LaVS3 (Pnma)
functional: r²SCAN shifted to the HSE06 gap
calculated onset above band gap: 0.05 eV
onset of direct absorption at 10 per μm: 1.54 eV
direct absorption at 589 nm: 6.3 per μm
efficiency of an ideal solar cell 0.5 μm thick by direct absorption: 29.7 %

Au₃Sn₆BiSb₂ (C2/m, no. 12), uniaxially strained by -0.75% along [001]
functional: PET-OMat-S (machine-learned potential)
volume: 27 Å³/atom

CsCd₄P₃ (P4/mmm, no. 123)
functional: r²SCAN+rVV10
rms displacement at 298 K (Cs, c): 0.146 Å
rms displacement at 298 K (Cs, perpendicular to c): 0.164 Å
rms displacement at 298 K (Cd, c): 0.152 Å
rms displacement at 298 K (Cd, perpendicular to c): 0.115 Å
rms displacement at 298 K (P, c): 0.115 Å
rms displacement at 298 K (P, perpendicular to c): 0.115 Å

Ca₃SnI₂ (Immm, no. 71)
functional: r²SCAN with spin–orbit coupling
valence spin splitting: 0.00 meV
valence spin splitting coefficient α: 0.00 eV Å
conduction spin splitting: 0.00 meV
conduction spin splitting coefficient α: 0.00 eV Å

Au2GaAlO4 (Pmma)
functional: r²SCAN+D3(BJ)-ATM
electron effective mass: 0.47 m_e

LaMgAu4Al2 (R-3m)
functional: r2SCAN meta-GGA
shear modulus: 36.7 GPa
Young's modulus: 97.9 GPa
Poisson ratio: 0.33
density: 10.6 g/cm³
hydrostatic bulk modulus: 96.8 GPa
universal anisotropy index: 0.83

Ca8IrPd2 (C2/m)
functional: r2SCAN meta-GGA
electrons per atom (filled shells, Ir 5d): 8.9
band centre from the Fermi level (filled shells, Ir 5d): -1.93 eV
electrons per atom (filled shells, Pd 4d): 9.7
band centre from the Fermi level (filled shells, Pd 4d): -2.90 eV

Zr₆MoRh (I4/mmm, no. 139)
functional: r2SCAN meta-GGA
unscreened plasma energy of free electrons: 4.00 eV
least unscreened plasma energy over polarisations: 3.08 eV
lowest plasmon: 16.45 eV
sunlight absorbed by an opaque piece: 37 %
daylight through a 10 nm film: 17 %
width of hyperbolic range: 0.00 eV

PtGeSb (P21/c)
functional: r2SCAN meta-GGA
absorption of a small sphere in water (400 to 700 nm): 6.6 μm²/μm³
absorption of a small sphere in water (700 to 1350 nm): 2.6 μm²/μm³

ordered AlSe₀.₅S₀.₅ (Cm, no. 8)
functional: PET-OMat-S+D3(BJ) (machine-learned potential)
lowest optical phonon at the zone centre (negative if imaginary): 134.7 cm⁻¹

C₄H₆FKN₂O₆S (P1̄, no. 2)
functional: r²SCAN+rVV10 and r²SCAN
strongest infrared line: 3253 cm-1
strongest infrared line's intensity: 1696 km/mol
total infrared intensity: 10995 km/mol
highest polar longitudinal frequency: 3639 cm-1

Sr₂Pt₃Ga₄Sn (P4̄m2, no. 115)
functional: r2SCAN meta-GGA
field gradient Vzz (Sr): 2.87 ×10²¹ V/m²
field gradient's asymmetry (Sr): 0.55
quadrupole coupling size (Sr): 21.1 MHz
highest NQR line (Sr): 3.43 MHz
field gradient Vzz (Sn): -15.7 ×10²¹ V/m²
field gradient's asymmetry (Sn): 0.00

orthorhombic CsO(010)/rhombohedral Ga₂O₃(0001) interface
functional: r²SCAN+rVV10 with HSE06 band edges
valence offset (film less substrate): 2.87 eV
conduction offset (film less substrate): 1.47 eV

BaRuIrO6 (P312)
functional: r2SCAN meta-GGA
density of states within about 0.4 eV of the Fermi level: 0.425 states/eV per atom
spin polarisation near the Fermi level: -18.26 %
largest spin moment on one atom: 0.441 μB

CaMgTl₂BrCl₅ (P1, no. 1), under 3 GPa
functional: DFT (PBEsol)
lowest optical phonon at the zone centre (negative if imaginary): 29.73 cm⁻¹
mean electronic relative permittivity: 4.061
long-wavelength refractive index (mean over directions): 2.015

Y₈Si₃AsTe₃ (R3̄m, no. 166)
functional: r²SCAN+rVV10
interband ε2 (0.5 eV): 24
interband ε2 (0.75 eV): 9.5
interband ε2 (1 eV): 8.7
interband ε2 (1.25 eV): 9.9
interband ε2 (1.5 eV): 12
interband ε2 (2 eV): 12

ordered CaSe₀.₅S₀.₅ (R3̄m, no. 166), hole-type charge carriers
functional: HSE06 with spin–orbit coupling
Seebeck coefficient at 300 K (doping 1e+18 per cm³): 438 μV/K
Seebeck coefficient at 300 K (doping 1e+19 per cm³): 250 μV/K
Seebeck coefficient at 300 K (doping 1e+20 per cm³): 115 μV/K
Seebeck coefficient at 300 K (doping 1e+21 per cm³): 38 μV/K

Al4CON2 (I-42m)
functional: r2SCAN meta-GGA
shear modulus: 110 GPa
Young's modulus: 277 GPa
Poisson ratio: 0.25
density: 3.15 g/cm³
hydrostatic bulk modulus: 187 GPa
universal anisotropy index: 1.4

Zr₆RhTe₂ (P6̄2m, no. 189)
functional: r2SCAN meta-GGA
absorption of a small sphere in water (400 to 700 nm): 15 μm²/μm³
absorption of a small sphere in water (700 to 1350 nm): 4.2 μm²/μm³

C₁₃H₁₄N₄O₅ (P1̄, no. 2)
functional: r²SCAN+rVV10
mean Bader charge (C): 0.28 e
mean Bader charge (H): 0.12 e
mean Bader charge (O): -0.67 e
mean Bader charge (N): -0.52 e

ordered Mg₀.₂₅Zn₀.₇₅Se (P4̄3m, no. 215), neutral V_Zn center, zinc chemical potential at its upper limit
functional: r2SCAN meta-GGA
unrelaxed formation energy: 4.13 eV

antimonselite (antimony selenide), applied [001]–[010] shear of +4.5%
functional: r²SCAN+D3(BJ)
hole mass (harmonic mean over directions): 0.731 m_e
energy relative to the unstrained cell: 4.332 meV/atom
shear stress: 1.098 GPa

C2H5N9Te (P21/c)
functional: r²SCAN+rVV10
formation energy: 0.3 eV/atom

WMoIrAl (Pmmm, no. 47)
functional: DFT (PBEsol)
formation energy: -0.3 eV/atom

olivine-type Ca₂GeO₄(101)/rhombohedral CrGeTe₃(0001) stack
functional: r²SCAN+rVV10
work of separation: 0.37 J/m²
shortest distance across: 3.26 Å
interface dipole: -0.63 eV

orthorhombic TaNi₃, uniaxially strained by +2% along [100]
functional: r2SCAN meta-GGA
lattice constant a: 4.296 Å
lattice constant b: 5.045 Å
lattice constant c: 4.478 Å
density: 12.22 g/cm³
mean distance to the nearest neighbour: 2.495 Å
shortest distance from Ni to its first shell of neighbours: 2.485 Å
experiment: TaNi3 (Pmmn): a = 4.24, b = 5.1, c = 4.52 Å (diffraction, on the paper's own axes)

Fm-3m Li2S(110) on Pca21 HfO2(110)
functional: r²SCAN+rVV10
work of separation: 1.27 J/m²
shortest distance across: 1.84 Å
interface dipole: 0.32 eV

ordered Sn₀.₅Ge₀.₅S₀.₅Te₀.₅ (R3m, no. 160)
functional: MACE-MPA-0 (machine-learned potential)
lowest optical phonon at the zone centre (negative if imaginary): 58.21 cm⁻¹

AgCuZnSnTe₄ (I4̄, no. 82), temperature: 300
functional: r2SCAN meta-GGA
lattice thermal conductivity along c at 300 K by the Boltzmann equation in r2SCAN: 3.36 W/(m K)

Co3TeO8 (P1)
functional: r²SCAN+U
energy above hull: 82 meV/atom
density: 6.45 g/cm³
formation energy with spin-orbit coupling: -1.051 eV/atom

La₇GdO₁₂(101) slab (I2₁2₁2₁, no. 24), terminated by La over LaGdO₆, from the bulk band edges
functional: r2SCAN meta-GGA
surface electron affinity: 0.6 eV

TiAl₂ (I4₁/amd, no. 141), Pd_Al center (next to 8 Al and 4 Ti), 12.5% Pd substitution
functional: r2SCAN meta-GGA
lattice constant a: 3.922 Å
lattice constant c: 24.35 Å
mean distance from the doped site to its 12 nearest neighbours: 2.793 Å
change in volume per atom: -0.663 %